First-principles data

When Zr6N [P-31m] is calculated with r2SCAN, the superconducting pairing gap is 0.42 meV, the relative spread of the superconducting gap is 77 %, the superconducting London penetration depth is 100 nm, the coherence length is 75 nm, the electronic specific heat coefficient γ including electron-phonon enhancement is 23 mJ/(K² mol of formula units) and the total density of states at E_F (spin up + spin down) is 0.87 per eV per atom.
We ran r2SCAN on Ni3Sn-type La3Al [P63/mmc] and found that its interband contribution to ε_2 at 0.5 eV is 60, its interband contribution to ε_2 at 0.75 eV is 43, its interband contribution to ε_2 at 1 eV is 37, its interband contribution to ε_2 at 1.25 eV is 37, its interband contribution to ε_2 at 1.5 eV is 41 and its interband contribution to ε_2 at 2 eV is 27.
We ran r2SCAN on BaAl2Sb2O7(0001) [R32, #155] (remark: may be polar) and found that its E_surf is 1.80 J m⁻².
When ErWO4Br [P-1, #2] is calculated with r2SCAN, the C11 is 101 GPa, the C12 is 27.5 GPa, the C13 is 42.0 GPa, the C22 is 137 GPa, the C23 is 27.9 GPa and the C33 is 123 GPa.
We ran r2SCAN on Ti2AgIn3 [P4/mmm, #123] and found that its Drude plasma frequency is 2.91 eV, its root-mean-square Fermi velocity is 3.49 ×10⁵ m/s, its ρ_0λ product is 22.0 ×10⁻¹⁶ Ω m², its ħω_p,min is 1.63 eV, its largest principal plasma frequency is 3.37 eV and its figure of merit ρλ along the optimal transport axis is 16.6 ×10⁻¹⁶ Ω m².
When VN [I41md] is calculated with HSE06+SOC, the 300 K thermoelectric power (TEP) without doping is 305 μV K⁻¹, the 600 K thermoelectric power (TEP) without doping is 159 μV K⁻¹ and the 900 K thermoelectric power (TEP) without doping is 111 μV K⁻¹.
When ZrGe7 [Imma, #74] is calculated with r2SCAN, the net magnetic moment μ is 0.00 Bohr magnetons per atom.
When NpSn3 [Pm-3m, #221] is calculated with r2SCAN, the average Bader volume of Np is 22.9 Å^3 and the average Bader volume of Sn is 26.6 Å^3.
We ran r2SCAN on CrFe5Al2 [I4/mmm, #139] and found that its computed E_gap is 0.00 eV.
We ran r2SCAN on La2Ni2Si [Immm, #71] and found that its bare conduction-electron plasma energy E_p is 2.97 eV, its minimum unscreened ħω_p over polarizations is 2.42 eV, its lowest plasmon energy is 12.95 eV, its −ε′/ε″ (633 nm) is 0.06, its α_s (opaque sample) is 42 % and its VLT (10 nm film) is 23 %.
We ran r2SCAN+rVV10 on an antiferroelectric PbZrO3(100)/zinc-blende BN(110) stack and found that its work of separation is 0.69 J m⁻², its shortest nearest-neighbor distance across the interface is 1.40 Å and its interface dipole is -0.59 eV.
When Gd2Ni2In [P4/mbm] is calculated with PBEsol, the mean density of states in a window of roughly ±0.2 eV centred on E_F is 0.739 states/eV per atom, the degree of spin polarisation around E_F is -4.01 % and the largest on-site spin moment is 6.973 μ_B.
When a neutral S vacancy (site 5 of 6) in Zn7S6Se [Cm] (28-atom cell, from the pure elements) is calculated with PBEsol, the formation energy E_f is 3.75 eV.
When ZnSO4·H2O [C2/c] is calculated with r2SCAN, the C46 is 4.2 GPa.
When La6AlSe5 [C2/m] is calculated with r2SCAN+rVV10, the cell volume per atom is 29.0 Å³/atom.
We ran r2SCAN+SOC on conduction-band electrons in ordered ZnSn0.5Si0.5N2 [I-4, #82] and found that its S (600 K, doping 1e+18 cm⁻³) is -388 μV K⁻¹, its S (600 K, doping 1e+19 cm⁻³) is -199 μV K⁻¹ and its S (600 K, doping 1e+20 cm⁻³) is -66 μV K⁻¹.
In experiments on SnTe (Fm-3m), the formation enthalpy is -60.6 kJ/mol (at 298 K, by mass spectrometry of the vapour). We ran r2SCANh on cubic SnTe and found that its formation energy is -0.25 eV/atom.
We ran HSE12+SOC on LuTaS4 [C2/c, #15] and found that its minimum optical phonon frequency ω_min at the Γ point (imaginary modes negative) is 70.55 cm^-1.
We ran DD-RSH-CAM on strontium on the yttrium site (SrY) in cubic Y2O3 [Ia-3, #206] (8a (0, 0, 0)) (remark: further charges may be stable) and found that its (0/−1) defect level above the top of the valence band is 1.94 eV and its (0/−1) defect level below the bottom of the conduction band is 5.12 eV.
We ran r2SCAN on LaCo2 [P6/mmm, #191] and found that its Co–Co nearest-neighbor distance is 2.29 Å and its shortest La–Co distance is 3.16 Å.
When TaV2Ga [P4/mmm] is calculated with r2SCAN, the interband contribution to ε_2 at 3 eV is 21 and the interband contribution to ε_2 at 5 eV is 10.
When Hf on Zr's site in amorphous Zr2Al2O7 (mean over sites) is calculated with r2SCAN (remark: the same calculation in HSE06 failed its lab check; a learned potential made the glass), the (+1/0) defect level above the top of the valence band is 0.17 eV and the (0/−1) defect level above the top of the valence band is 3.89 eV.
We ran r2SCAN+rVV10 with HSE06 band edges on F on Te's site in Zn4Te3Se [P-43m] (in the growth that favours it most) and found that its defect formation energy of the +1 charge state for E_F at the valence band edge is 0.59 eV, its defect formation energy of the 0 charge state for E_F at the valence band edge is 2.33 eV and its defect formation energy of the -1 charge state for E_F at the valence band edge is 3.17 eV.
When holes in Ca3Ga3SbSi2O14 [P321] is calculated with r2SCAN+SOC (remark: The holes are so heavy that they may hop rather than move in bands, which the calculation assumes), the (PF/τ)_max (300 K) is 12 ×10¹⁰ W/(m K² s), the (PF/τ)_max (600 K) is 13 ×10¹⁰ W/(m K² s) and the (PF/τ)_max (900 K) is 12 ×10¹⁰ W/(m K² s).